Simulation summary

PtGaSb (#216)
functional: r²SCAN
states at the Fermi level: 0.31 per eV per atom

Al2Te4Se (#87)
functional: HSE
computed band gap: 1.55 eV

monoclinic gallium telluride (#12), ε_[010] = +1.5%, uniaxial
functional: r2SCAN+D3(BJ)
volume: 30.7 Å³/atom
measured: unstrained GaTe (C2/m): volume 29.94 Å³/atom (diffraction)

hexagonal BaAgSb (10-10)/zinc-blende ZnTe (110) stack
functional: r2SCAN+rVV10 with HSE06 band edges
valence offset (film less substrate): 1.44 eV
conduction offset (film less substrate): -0.23 eV

Ca5Te4Se (#71)
functional: r2SCAN+rVV10
rms displacement along one axis at 0 K (Ca): 0.054 Å
rms displacement along one axis at 0 K (Te): 0.040 Å
rms displacement along one axis at 0 K (Se): 0.046 Å

Al4TiO8 (#12), at T = 600 K
functional: r²SCAN
median speed (heat carriers along the best direction): 4.0 km/s
median lifetime (heat carriers along the best direction): 1.6 ps

LiGeBO4 (#82), beryllium replacing boron
functional: r2SCAN with HSE06 band edges
remark: further charges may be stable
transition level above valence band (0/-1): 1.70 eV
transition level below conduction band (0/-1): 5.09 eV

MnPt2Zn8 (#71)
functional: r²SCAN
electrons per atom (filled shells, Mn 3d): 5.8
band centre from the Fermi level (filled shells, Mn 3d): -3.03 eV
electrons per atom (filled shells, Pt 5d): 9.4
band centre from the Fermi level (filled shells, Pt 5d): -3.63 eV
electrons per atom (filled shells, Zn 3d): 10
band centre from the Fermi level (filled shells, Zn 3d): -7.60 eV